DFT results

compound; space group; system; method; result; lab value
Al4MoMg; No. 216; -; r²SCAN; formation energy from the elements -0.09 eV per atom; -
ordered K0.8Na0.2Cl; No. 166; -; PBE0@PBE; "calculated largest energy gap near the Fermi level 7.003 eV; calculated occupied-unoccupied gap 7.003 eV"; -
HgCs2Te; No. 225; -; r2SCAN+rVV10; "mass per unit volume 5.68 g/cm3; E_hull (compound itself excluded from the hull) 12 meV/atom; cohesive energy of the solid 2.14 eV per atom"; -
CoTlF6; No. 2; -; r2SCAN+U; "mass per unit volume 5.80 g/cm3; E_hull (compound itself excluded from the hull) 22 meV/atom"; -
nickeline (NiAs); P63/mmc; +1% biaxial strain in the (0001) plane; revPBE; volume 15.2 Å³/atom; unstrained NiAs (P63/mmc): volume = 14.07 Å³/atom (diffraction)
Sb2Te2O11; No. 15; -; r²SCAN; net spin moment 0.00 μB/atom; -
Th2NaS6; No. 25; -; r2SCAN+rVV10, from the optical spectrum; free-carrier plasma frequency ωp 2.75 eV; -
HfSiC2; No. 160; fixed TiSiC2 cell; PBE0; calculated minimum direct band gap 2.723 eV; -
CoBaN; No. 194; double counting: following, kelvin: 600; PBEsol+DMFT at 600 K; spectral weight on magnetic ions normalised to the total at the poorer edge of the DMFT energy gap, assigned 0 if there is no gap or a broad band sets it 0.0 %; -
BaNaAs; No. 129; -; r2SCAN+rVV10; "mass per unit volume 4.37 g/cm3; E_hull (compound itself excluded from the hull) 23 meV/atom; cohesive energy of the solid 3.20 eV per atom"; -
PdSrLiH3; No. 194; -; r²SCAN; volume 13.1 Å³/atom; -
ordered Si0.5Ge0.5C7; No. 44; (001)-plane biaxial strain: +3%, cell clamped out of plane; GFN1-xTB (tight binding); "energy difference ΔE with respect to the unstrained lattice 33.48 meV/atom; direction-averaged in-plane stress σip (positive for tension) 23.62 GPa"; -
RbNaZnTe2; Cmc21; -; r2SCAN+rVV10; formation energy from the elements -0.89 eV per atom; -
ZrTeSe; P3m1; -; r2SCAN+rVV10; volume 28.4 Å³/atom; -
KTe2O6; No. 12; -; G0W0 with spin-orbit coupling; calculated bandgap 3.06 eV; -
ScCo2Zn; Fm-3m; -; r²SCAN; "shear modulus of elasticity 63 GPa; Young's modulus of elasticity 157 GPa"; -